Simulation summary

HSE06 run on CaRhF6 (C2/m) finished: computed bandgap energy = 2.33 eV
HSE06 run on La2AlCrS6 (P21/c) finished: computed bandgap energy = 1.73 eV
B3LYP run on alpha-strontium aluminate finished: computed bandgap energy = 6.16 eV; vs experiment: band gap = 6.5 eV
vdW-DF-C09 run on Rh2ZnB2 (I4/mmm) finished: computed bandgap energy = 0.00 eV
HSE06 run on CrMnO4 (Cmcm) (remark: not the ground state) finished: computed bandgap energy = 0.52 eV
BLYP run on Fe2(SeO3)3 (ferric selenite) (P63/m) finished: computed bandgap energy = 1.02 eV
evGW0@r²SCAN run on RbCuF6 (R-3) finished: computed bandgap energy = 4.91 eV
GW (G₀W₀@r²SCAN) run on MgSc2O4 (Fd-3m) finished: computed bandgap energy = 6.81 eV
HSE06 run on MnInTaO6 (P42nm) finished: computed bandgap energy = 2.80 eV
HSE06 run on SrGaPO (P3m1) finished: computed bandgap energy = 2.61 eV
HSE06 run on Ge6W8Mo3As6Te6Se2S14 (P3) finished: computed bandgap energy = 0.83 eV
HSE06 run on MnSe (Amm2) finished: computed bandgap energy = 2.28 eV; vs experiment: MnSe (NaCl type, Fm-3m): band gap = 2.5 eV
LDA run on Ag2SiS3 (Cmc21) finished: computed bandgap energy = 1.13 eV
HSE06 run on CrIrCl6 (C2) finished: computed bandgap energy = 2.86 eV
HSE06 run on NdTaO4 (neodymium tantalate) (P21/c) (remark: 4f levels left out) finished: computed bandgap energy = 5.21 eV
HSE06 run on FrCrTe2 (R3m) finished: computed bandgap energy = 1.06 eV
DD-r²SCANH with spin-orbit coupling run on monoclinic gallium telluride (C2/m) finished: computed bandgap energy = 1.79 eV; vs experiment: band gap = 1.65 eV (room-temperature photoluminescence peak)
HSE06 run on Li2CdI4 (Cmmm) finished: computed bandgap energy = 3.19 eV
MGGAC run on MgZrN2 (R-3m) finished: computed bandgap energy = 1.67 eV
r2SCAN run on Pd7BiAs2 (Fmmm) finished: computed bandgap energy = 0.00 eV
r²SCAN+rVV10 run on GeRu2O7 (Pnma) finished: computed bandgap energy = 0.46 eV
HSE06 run on KVO3 (Pbcm) finished: computed bandgap energy = 4.65 eV; vs experiment: band gap = 3.1 eV (powder, 295 K, diffuse reflectance)
HSE06 run on CoBiS (Pmn21), +2.25% biaxial strain in the (010) plane (remark: doubtful) finished: computed bandgap energy = 0.42 eV
HSE06 run on ReCl3 (rhenium trichloride) (R-3m) finished: computed bandgap energy = 1.52 eV